Fluorine
Ionization potential: 17.42 eV

Neon
Ionization potential: 21.56 eV